Calculations on VMoF6 [Fm-3m] with DFT-HSE06 yield a computed least direct gap of 3.65 eV.

With DFT-HSE06, we obtain for BaSe2S [P2_1] a computed least direct gap of 2.10 eV.

Calculations on Ba3(BO3)2 [R-3c] with DFT-HSE06 yield a computed least direct gap of 6.07 eV.

Calculations on Bi2WO6 [Aea2] with DFT-HSE06 yield a computed least direct gap of 3.14 eV.

Calculations on CrMoO4 [I4_1md] with DFT-HSE06 yield a computed least direct gap of 2.04 eV and a density of 5.59 g/cm³.

With DFT-HSE06, we obtain for GdCrSeO6 [P-31c] a computed least direct gap of 3.80 eV.

With DFT-HSE06, we obtain for Mg2GeI6 [P-31m] a computed least direct gap of 3.57 eV, a computed band gap with spin-orbit coupling of 3.31 eV and a computed least direct gap with spin-orbit coupling of 3.46 eV.

Calculations on Na2MnGeBr6 [R3] with r2SCAN+U+rVV10 yield a computed least direct gap of 3.16 eV.

Calculations on Tl2HgI2Br2 [Ama2] with r2SCAN+rVV10 yield a computed least direct gap of 2.74 eV and a computed band gap with spin-orbit coupling of 2.30 eV.

With DFT-HSE06, we obtain for CsFe2SnCl8 [C2/m] a computed least direct gap of 0.65 eV.

Calculations on Rb3Ba2RhO6 [C2/m] with DFT-r2SCAN yield a computed least direct gap of 0.32 eV.

With DFT-HSE06, we obtain for Na2SiH6 [Fm-3m] a computed least direct gap of 3.02 eV and a computed band gap with spin-orbit coupling of 2.53 eV.

With DFT-HSE06, we obtain for orthorhombic RbClO4 a computed least direct gap of 7.88 eV and a computed band gap with spin-orbit coupling of 7.86 eV.

With DFT-r2SCAN, we obtain for LiLuF4 [I41/a] a computed least direct gap of 8.05 eV. As measured, it has a band gap of 11.0 eV (scheelite).

Calculations on Tl3Ba2USe6 [C2/m] with DFT-HSE06 yield a computed least direct gap of 1.91 eV.

Calculations on C13H19N3O2 [P2_1] with r2SCAN+rVV10 yield a computed least direct gap of 3.79 eV.

With DFT-HSE06, we obtain for LiBF4 [P3_121] a computed least direct gap of 10.88 eV and a computed band gap with spin-orbit coupling of 10.84 eV.

With DFT-HSE06, we obtain for Li2VI4 [Cmmm] a computed least direct gap of 3.92 eV and a computed band gap with spin-orbit coupling of 3.79 eV.

With DFT-HSE06, we obtain for KTaMoO6 [P3] a computed least direct gap of 4.66 eV, a computed band gap with spin-orbit coupling of 4.62 eV and a computed least direct gap with spin-orbit coupling of 4.62 eV.

Calculations on MgWMoN4 [R3m] with DFT-HSE06 yield a computed least direct gap of 2.15 eV.

With DFT-HSE06, we obtain for C20H10Cl2N2O2 [P-1] a computed least direct gap of 1.94 eV and a computed band gap with spin-orbit coupling of 1.91 eV.

Calculations on KCaBiBr6 [P-31c] with r2SCAN+rVV10 yield a computed least direct gap of 4.17 eV and a computed band gap with spin-orbit coupling of 2.97 eV.

Calculations on CuGaO2 [I-42d] with DFT-HSE06 yield a computed least direct gap of 0.41 eV, a computed band gap with spin-orbit coupling of 0.38 eV and a computed least direct gap with spin-orbit coupling of 0.38 eV. Experiment gives CuGaO2 (Pna21) a band gap of 1.47 eV (powder, diffuse reflectance absorption edge).

Calculations on RbLi(BH4)2 [Cmc2_1] with DFT-r2SCAN yield a computed least direct gap of 6.48 eV.